{"formula": "CaCuSb", "sg": "P6₃/mmc", "xc": "r2SCAN+rVV10", "volume [Å³ per atom]": 23.0, "expt.": "volume = 23.29 Å³/atom (diffraction)"}
{"formula": "WSe2, doped with 10^19.83 cm⁻³ Nb, grown at 900 °C with anion share 0.3 and 10^−3.5 bar of hydrogen, annealed at 425 °C", "xc": "r2SCAN", "log10 of the holes per cm³": 19.83, "supersaturation [eV]": -0.596}
{"formula": "Ni₂Al₂Si₃", "sg": "I4/mmm", "xc": "DFT-r2SCAN", "magnetic moment [μB per atom]": 0.00}
{"formula": "AgHg₂Pt₃Se₆", "sg": "P3̄m1", "xc": "r2SCAN, from the optical spectrum", "plasma energy of the free electrons [eV]": 3.30}
{"formula": "MgSiO₃", "sg": "R32", "xc": "MACE-MPA-0+D3(BJ) (machine-learned potential)", "lowest optical phonon at the zone centre (negative if imaginary) [cm⁻¹]": 213.2}
{"formula": "CsKAu", "sg": "Cmcm", "xc": "DFT-r2SCAN", "density [g/cm³]": 4.07, "energy above competing phases [meV/atom]": 18, "cohesive energy [eV/atom]": 1.89, "states at Fermi level [per eV per atom]": 0.34}
{"formula": "hcp Cd", "case": "+1.6% strain along [0001], no Poisson relaxation", "xc": "DFT-PBE", "density of states within about 0.2 eV of the Fermi level [states/eV per atom]": 0.250, "mean Fermi velocity [10⁵ m/s]": 13.39, "Drude plasma energy (mean over directions) [eV]": 7.728, "Drude plasma energy (in the basal plane) [eV]": 7.686, "Drude plasma energy (along c) [eV]": 7.810, "resistivity times mean free path, ρλ (mean over directions) [10⁻¹⁶ Ω m²]": 12.28}
{"formula": "BaMg₂Ge₂O₇", "sg": "Cmcm", "xc": "DFT-r2SCAN", "formation energy [eV per atom]": -2.51}
{"formula": "Cr5ReSi2", "sg": "P-4m2", "xc": "DFT-r2SCAN", "volume [Å³ per atom]": 12.1}
{"formula": "rock-salt ZrC", "sg": "Fm3̄m", "case": "external pressure of 4 GPa", "xc": "DFT-r2SCAN", "electron-phonon coupling constant λ": 0.181, "electrons' mean free path at 300 K [nm]": 22.80}
{"formula": "YAlN₂", "sg": "P3m1", "xc": "r2SCAN+rVV10", "formation energy [eV per atom]": -1.54}
{"formula": "Li", "sg": "Fm-3m", "xc": "DFT-r2SCAN", "electron-phonon coupling constant λ": 0.371, "electrons' mean free path at 300 K [nm]": 11.91, "expt.": "Li (phase not stated): electron–phonon coupling constant = 0.41 (empirical, from tunnelling, Tc and specific heat)"}